LaNi₂Ga₄ intermetallic (Pnma, No. 62) by r2SCAN -> ΔE_hull 18 meV atom⁻¹, atomisation energy per atom 4.09 eV/atom, DOS(EF) 0.36 per eV per atom, unenhanced Sommerfeld coefficient γ 6.02 mJ/(mol K²), crystallographic density Dx 7.52 g cm⁻³
Ba2CaZn (P4/mmm) by r2SCAN -> ΔE_hull 34 meV atom⁻¹, atomisation energy per atom 2.00 eV/atom, DOS(EF) 1.08 per eV per atom, unenhanced Sommerfeld coefficient γ 10.16 mJ/(mol K²), crystallographic density Dx 3.61 g cm⁻³
SrScGa₂Al₂ intermetallic (P3̄m1, No. 164) by r2SCAN -> ΔE_hull 101 meV atom⁻¹, atomisation energy per atom 3.58 eV/atom, DOS(EF) 0.52 per eV per atom, unenhanced Sommerfeld coefficient γ 7.32 mJ/(mol K²), crystallographic density Dx 4.14 g cm⁻³
copper gold indium selenide (CuAuIn₂Se₄) (I4̄2m, No. 121) by r2SCAN+rVV10 -> ΔE_hull 55 meV atom⁻¹, atomisation energy per atom 3.44 eV/atom, DOS(EF) 0.007 per eV per atom, unenhanced Sommerfeld coefficient γ 0.136 mJ/(mol K²), crystallographic density Dx 6.54 g cm⁻³, formation energy per atom including spin-orbit coupling -0.431 eV/atom
lanthanum nickel silver silicide (La₂Ni₃AgSi₄) (P4̄m2, No. 115) by r2SCAN -> ΔE_hull 49 meV atom⁻¹, atomisation energy per atom 5.01 eV/atom, DOS(EF) 0.46 per eV per atom, unenhanced Sommerfeld coefficient γ 10.7 mJ/(mol K²), crystallographic density Dx 6.62 g cm⁻³
sodium cerium gold phosphide (NaCeAu₂P₂) (P3̄m1, No. 164) by r2SCAN -> ΔE_hull 0.0 meV atom⁻¹, atomisation energy per atom 3.96 eV/atom, DOS(EF) 0.07 per eV per atom, unenhanced Sommerfeld coefficient γ 0.96 mJ/(mol K²), crystallographic density Dx 8.11 g cm⁻³, formation energy per atom including spin-orbit coupling -0.857 eV/atom
Ca6PdPt5 (Cmmm) by r2SCAN -> ΔE_hull 39 meV atom⁻¹, atomisation energy per atom 4.64 eV/atom, DOS(EF) 0.22 per eV per atom, unenhanced Sommerfeld coefficient γ 6.2 mJ/(mol K²), crystallographic density Dx 8.75 g cm⁻³, formation energy per atom including spin-orbit coupling -0.830 eV/atom
Mn₂ScYSi₂C (Cm, No. 8) by r2SCAN -> ΔE_hull 17 meV atom⁻¹, atomisation energy per atom 5.13 eV/atom, DOS(EF) 0.47 per eV per atom, unenhanced Sommerfeld coefficient γ 7.70 mJ/(mol K²), crystallographic density Dx 4.78 g cm⁻³
Cu₆Zn₂Sn intermetallic (C2/m, No. 12) by r2SCAN -> ΔE_hull 79 meV atom⁻¹, atomisation energy per atom 3.27 eV/atom, DOS(EF) 0.25 per eV per atom, unenhanced Sommerfeld coefficient γ 5.22 mJ/(mol K²), crystallographic density Dx 8.81 g cm⁻³, formation energy per atom including spin-orbit coupling 0.012 eV/atom
Zr6PtIn2 (P-62m) by r2SCAN -> ΔE_hull 15 meV atom⁻¹, atomisation energy per atom 5.46 eV/atom, DOS(EF) 0.87 per eV per atom, unenhanced Sommerfeld coefficient γ 18.36 mJ/(mol K²), crystallographic density Dx 8.04 g cm⁻³, formation energy per atom including spin-orbit coupling -0.507 eV/atom
Mn₂WAl intermetallic (Fm3̄m, No. 225) by r2SCAN -> ΔE_hull 93 meV atom⁻¹, atomisation energy per atom 4.58 eV/atom, DOS(EF) 0.38 per eV per atom, unenhanced Sommerfeld coefficient γ 3.56 mJ/(mol K²), crystallographic density Dx 9.34 g cm⁻³, formation energy per atom including spin-orbit coupling -0.070 eV/atom
VPt₃ intermetallic (Pm3̄m, No. 221) by r2SCAN -> ΔE_hull 0.0 meV atom⁻¹, atomisation energy per atom 5.95 eV/atom, DOS(EF) 0.95 per eV per atom, unenhanced Sommerfeld coefficient γ 8.96 mJ/(mol K²), crystallographic density Dx 17.83 g cm⁻³, formation energy per atom including spin-orbit coupling -0.509 eV/atom; vs experiment: VPt3 (I4/mmm): formation enthalpy -110 kJ/mol (direct synthesis calorimetry at 1473 K)
ζ-Sn₃Cu₁₀ (P6₃/m, No. 176) by r2SCAN -> ΔE_hull 31 meV atom⁻¹, atomisation energy per atom 3.72 eV/atom, DOS(EF) 0.22 per eV per atom, unenhanced Sommerfeld coefficient γ 6.6 mJ/(mol K²), crystallographic density Dx 9.13 g cm⁻³, formation energy per atom including spin-orbit coupling 0.033 eV/atom; vs experiment: Sn3Cu10 (ζ-bronze, P63): density 8.95 g/cm³ (directly measured density)
yttrium rhodium gallium silicide (Y₂Rh₄GaSi₃) (P4̄m2, No. 115) by r2SCAN -> ΔE_hull 42 meV atom⁻¹, atomisation energy per atom 5.77 eV/atom, DOS(EF) 0.57 per eV per atom, unenhanced Sommerfeld coefficient γ 13.5 mJ/(mol K²), crystallographic density Dx 7.41 g cm⁻³
Ni3MnTe8 (C2/m) by r2SCAN+rVV10 -> ΔE_hull 30 meV atom⁻¹, atomisation energy per atom 3.44 eV/atom, DOS(EF) 0.49 per eV per atom, unenhanced Sommerfeld coefficient γ 13.8 mJ/(mol K²), crystallographic density Dx 7.35 g cm⁻³, formation energy per atom including spin-orbit coupling -0.257 eV/atom
TiMo15 (Cmmm) by r2SCAN -> ΔE_hull 0.0 meV atom⁻¹, atomisation energy per atom 5.62 eV/atom, DOS(EF) 0.48 per eV per atom, unenhanced Sommerfeld coefficient γ 18.2 mJ/(mol K²), crystallographic density Dx 9.88 g cm⁻³